formula  space group  case  theory  K<sub>0</sub> [GPa]  measured
B3 BeTe  -  4 GPa  PET-OMAD-S (machine-learned potential)  74  BeTe (F-43m) at ambient pressure: bulk modulus = 66.8 GPa
SrZn2Sb2  P-3m1  -  PBE  43  -
LiH  #225  -  LDA  41  bulk modulus = 32.35 GPa (298 K, adiabatic)
Li<sub>3</sub>AlN<sub>2</sub>  #122  -  r2SCAN  112  -
La<sub>2</sub>NiCu<sub>3</sub>  #25  -  r2SCAN  76  -
ZrNiBe  #62  -  r2SCAN  141  -
Cs<sub>2</sub>SnI<sub>2</sub>Br<sub>4</sub>  #139  -  r2SCAN  11  -
GeSiS4  I-4  -  MACE-MPA-0 (machine-learned potential)  23  -
BaZr(AsO4)2  C2/m  -  r2SCAN  52  -
inverse spinel Zn2SnO4  Imma  -  r2SCAN  164  Zn2SnO4 (inverse cubic spinel, Fd-3m): bulk modulus = 150 GPa (300 K, high-pressure synchrotron powder XRD)
HfAl3C3  P63/mmc  -  PBE  185  -
NbAlB  #63  -  PBE  180  -
Li6BiSb  Pmmn  2 + 2 superlattice  MACE-MPA-0 (machine-learned potential)  30  -
Ta2WCN2  P-6m2  -  PET-MAD-S 1.6 (machine-learned potential)  277  -
wurtzite ZnS  -  -  PBEsol  79  bulk modulus = 76 GPa (single crystal)
NiAsSe  #198  -  PBEsol  121  -
ScOF  Fddd  -  r2SCAN  101  -
Cs<sub>2</sub>HgI<sub>2</sub>F<sub>2</sub>  #139  -  r2SCAN+rVV10  20  -
L21 AuAgZn<sub>2</sub>  -  -  vdW-DF-cx  150  -
3R-CuAlO<sub>2</sub>  -  -  r2SCAN+U  188  bulk modulus = 200 GPa (high-pressure X-ray diffraction)
B1 LiBr  -  -  PBE  26  bulk modulus = 23.8 GPa (rocksalt, 293 K)
WSiC<sub>2</sub>  #156  -  PET-OMAD-S (machine-learned potential)  226  -
HgCdTe2  R3m  -  r2SCAN+rVV10  43  -
RhCuAl<sub>2</sub>  #123  -  PBEsol  167  -
MoCo<sub>3</sub>  #221  -  PET-OMat-S (machine-learned potential)  239  -
A15 Ta<sub>3</sub>Au  #223  -  PBEsol  221  -
Re<sub>2</sub>FeCoB<sub>2</sub>  #26  spin polarisation off  r2SCAN  377  -
CaRh<sub>6</sub>P<sub>4</sub>  #187  -  r2SCAN  213  -
Os<sub>2</sub>Al<sub>3</sub>  #139  -  r2SCAN  220  -
B3N2P  I-4m2  -  GFN1-xTB (tight binding)  277  -
YNi<sub>2</sub>Si<sub>2</sub>  #139  -  PBEsol  148  -
CuGeP<sub>2</sub>  #122  -  PET-OMAD-S (machine-learned potential)  91  -